Calculated properties

* Na2ZnSiSe4 (I-42m): r²SCAN atomic volume 22.7 A^3/atom
* GaBCH3F3 (P-3m1, no. 164): r2SCAN+D4 atomic volume 14.2 A^3/atom
* Ca2Ni4ZnSb3 (P-4m2, no. 115): r²SCAN atomic volume 18.6 A^3/atom
* RbHgAsCl6 (P312, no. 149): r2SCAN+rVV10 atomic volume 30.7 A^3/atom
* Mg2ScPt9 (R-3m, no. 166): PBEsol atomic volume 17.1 A^3/atom
* In2W2N3 (P63/mmc, no. 194), spin-restricted: r²SCAN atomic volume 13.8 A^3/atom
* 2H-MoTe2 (P63/mmc), -0.5% uniaxial strain along [1-100]: r2SCAN+rVV10 atomic volume 25.6 A^3/atom [experiment: unstrained MoTe2 (P63/mmc): volume 24.96 Å³/atom (diffraction)]
* Ag2CdSiSe4 (I-42m, no. 121), -0.5% uniaxial strain parallel to [001]: B3LYP+SOC atomic volume 27.3 A^3/atom
* Ag8Ga2Al (C2/m, no. 12): r²SCAN atomic volume 16.8 A^3/atom
* TaW (Pm-3m, no. 221): revTPSS atomic volume 16.5 A^3/atom
* ScTiFe3Re (R3m, no. 160): MACE-MPA-0 (machine-learned potential) (remark: not the ground state) atomic volume 14.4 A^3/atom
* RaCrF6 (C2/m, no. 12): r2SCAN+U atomic volume 14.7 A^3/atom
* FeHfCl6 (P-31c): r2SCAN+U+rVV10 atomic volume 24.8 A^3/atom [experiment: volume 25.10 Å³/atom (diffraction)]
* Ba2ScFeO6 (P4/mmm), P4/mmm order with 67% unlike pairs: SevenNet-l3i5 (machine-learned potential) atomic volume 13.8 A^3/atom
* Ti5N2 (C2/c, no. 15): r²SCAN atomic volume 13.1 A^3/atom
* Ca2Br7Cl (P1, no. 1): optB88-vdW atomic volume 30.6 A^3/atom